KRaGdWO6 in F-43m
functional: HSE06
calculated electronic band gap: 3.85 eV

ordered Cu₂GeTe₀.₅S₀.₅Se₂ in No. 8, -1% (010) biaxial strain
functional: HSE12
calculated electronic band gap: 1.29 eV

Zr₂Rh₃Si in No. 166
functional: PBEsol+DMFT
calculated electronic band gap: 0.00 eV

MnAl2I6Br2 in C2/m
functional: HSE06
calculated electronic band gap: 3.78 eV

BaPt6Al12 in R-3m
functional: r2SCAN
calculated electronic band gap: 0.00 eV

Na2Pt8P in Amm2
functional: r2SCAN
calculated electronic band gap: 0.00 eV

PaInPb2 in P4/mmm
functional: HSE06
calculated electronic band gap: 0.00 eV

Au₄InBiSb₂ in No. 139
functional: HSE06
calculated electronic band gap: 0.00 eV

Rb₃AgAu₃ in No. 63
functional: r2SCAN
calculated electronic band gap: 0.00 eV

Nd₂Te₃ (dineodymium tritelluride) in No. 62, structure relaxed with r2SCAN+rVV10
functional: HSE06
remark: 4f levels left out
calculated electronic band gap: 0.37 eV
lab value: Nd2Te3 (phase not stated): band gap = 0.8 eV

eulytite (bismuth orthosilicate)
functional: AM05
calculated electronic band gap: 4.04 eV
lab value: optical gap = 4.35 eV (single crystal, transmission cut-off wavelength)

SrBi7Ti6O24 in P1
functional: HSE06
calculated electronic band gap: 0.81 eV